{"formula": "ThI3F", "sg": "C2/m", "xc": "rev-vdW-DF2", "net spin moment [Bohr magnetons per atom]": 0.00}
{"formula": "TlF", "case": "2D slab", "xc": "LDA", "conduction-band effective mass [m_e]": 0.34}
{"formula": "AlBN2", "sg": "R3m", "case": "+1.5% biaxial strain in the (0001) plane", "xc": "PBEsol", "conduction-band effective mass [m_e]": 0.40}
{"formula": "MnFeCoSi", "sg": "F-43m", "xc": "PBE", "net spin moment [Bohr magnetons per atom]": 1.00, "observed": "saturation moment per atom = 0.8825 μB (single crystal, 50 K, magnetometry)"}
{"formula": "VCuCsF6", "sg": "C2/c", "xc": "r²SCAN+U", "cell volume per atom [Å³ per atom]": 15.6}
{"formula": "Nb3Fe3SbTe3", "sg": "R3m", "xc": "HSE06", "calculated band gap [eV]": 0.80}
{"formula": "Al2MgS4", "sg": "I-42m", "xc": "PBEsol", "D_calc [g cm⁻³]": 2.28}
{"formula": "ReTeS", "sg": "F-43m", "xc": "r²SCAN+rVV10", "D_calc [g cm⁻³]": 8.98, "cohesive energy per atom [eV atom⁻¹]": 4.97}
{"formula": "ordered RbI0.75Br0.25", "sg": "Pm-3m", "xc": "optB88-vdW", "polycrystalline longitudinal sound velocity [km s⁻¹]": 2.463, "transverse elastic wave velocity in the polycrystal [km s⁻¹]": 1.344, "θD^el [K]": 123.2}
{"formula": "Be2Ni3Y", "sg": "P6/mmm", "xc": "r²SCAN+rVV10", "ΔHf [eV atom⁻¹]": -0.45}
{"formula": "WHgO4", "sg": "C2/c", "xc": "r²SCAN+rVV10", "cell volume per atom [Å³ per atom]": 13.3, "observed": "volume = 13.47 Å³/atom (295 K, diffraction)"}
{"formula": "RuScSr2O6", "sg": "C2/m", "xc": "r2SCAN", "largest local moment [Bohr magnetons]": 1.54, "net magnetization [T]": 0.00, "energy of the lowest non-ferromagnetic order relative to the ferromagnetic state [meV per magnetic atom]": -62, "observed": "RuScSr2O6 (P21/c): ordered moment = 1.97 μB (for Ru, 3 K, neutron powder diffraction)"}
{"formula": "hexagonal close-packed Re", "case": "ε_biax = +2.4% in the (0001) plane, all other strains zero", "xc": "AM05", "remark": "doubtful", "avg. Fermi velocity vF [10⁵ m/s]": 4.560}
{"formula": "ordered Sc0.5Al0.5N", "sg": "P4/mmm", "case": "sheared by +1.5% between the [100] and [001] axes", "xc": "SevenNet-0 (machine-learned potential)", "E_strained − E_unstrained [meV per atom]": 1.071, "shear stress [GPa]": 2.261}
{"formula": "NiCoSi4", "sg": "P4/mmm", "case": "(101) face, 9.2 Å thick layer", "xc": "PBEsol", "surface energy σ [J/m^2]": 1.51}
{"formula": "Hg2Br2ClF", "sg": "Cm", "case": "(001) face", "xc": "HSE06, with the vacuum from r²SCAN+rVV10", "surface ionisation energy calculated with HSE06 [eV]": 7.80, "surface electron affinity χ calculated with HSE06 [eV]": 4.75}
{"formula": "CaMgC2O6", "sg": "P2_1/c", "xc": "r2SCAN", "calculated band gap [eV]": 5.63}
{"formula": "MgGa2S4", "sg": "I-4", "xc": "r²SCAN+rVV10", "D_calc [g cm⁻³]": 3.17, "ΔE vs. competing phases [meV per atom]": 13, "cohesive energy per atom [eV atom⁻¹]": 3.95}
{"formula": "TlAlO2", "sg": "R32", "case": "(0001) surface", "xc": "HSE06, with the vacuum from r²SCAN", "surface ionisation energy calculated with HSE06 [eV]": 5.51, "surface electron affinity χ calculated with HSE06 [eV]": 2.04}
{"formula": "hexagonal VBaSe3", "sg": "P6_3/mmc", "xc": "PBE", "ΔHf [eV atom⁻¹]": -1.22}
{"formula": "CaPdH", "sg": "P213", "xc": "r2SCAN", "net spin moment [Bohr magnetons per atom]": 0.00}
{"formula": "ordered Ta0.5Nb0.5C", "sg": "P4/mmm", "xc": "r2SCAN", "ΔHf [eV atom⁻¹]": -0.72}
{"formula": "CoF4", "sg": "P21/c", "xc": "r2SCAN", "net spin moment [Bohr magnetons per atom]": 0.60}
{"formula": "Ga2I3", "sg": "R-3", "xc": "r²SCAN+rVV10", "min ω_opt(Γ) [1/cm]": 32, "highest phonon frequency at Γ with the non-analytical term correction [1/cm]": 287, "lowest principal value of static εr": 6.13}
{"formula": "Fe2IrTcO8", "sg": "C2", "xc": "r2SCAN", "ΔHf [eV atom⁻¹]": -1.37}
{"formula": "Pt4LaRb", "sg": "F-43m", "xc": "r²SCAN+rVV10", "cell volume per atom [Å³ per atom]": 19.8}
{"formula": "AlHoLaLi", "sg": "F-43m", "xc": "r2SCAN", "cell volume per atom [Å³ per atom]": 26.2}
{"formula": "SnMn2KO6", "sg": "Cmcm", "xc": "PBE", "cell volume per atom [Å³ per atom]": 15.7}
{"formula": "Ag4Ho3Sb4", "sg": "P-43m", "xc": "r2SCAN", "ΔHf [eV atom⁻¹]": -0.61}
{"formula": "fluorite-type LuH2", "sg": "Fm-3m", "case": "+2.25% biaxial strain in the (001) plane, other dimensions held", "xc": "PBEsol", "remark": "without LO-TO splitting", "highest phonon wavenumber at q = 0 (without LO–TO splitting) [1/cm]": 1156, "observed": "unstrained LuH2 (Fm-3m): highest zone-centre phonon = 1200 cm⁻¹ (powder, Raman spectroscopy)"}
{"formula": "Be4MgO5", "sg": "P2_1", "xc": "r2SCAN", "ΔHf [eV atom⁻¹]": -2.92}
{"formula": "delafossite AgInO2", "sg": "R-3m", "case": "at 8 GPa", "xc": "PBE", "cell volume per atom [Å³ per atom]": 14.6, "observed": "AgInO2 (R-3m) at ambient pressure: volume = 14.63 Å³/atom (diffraction)"}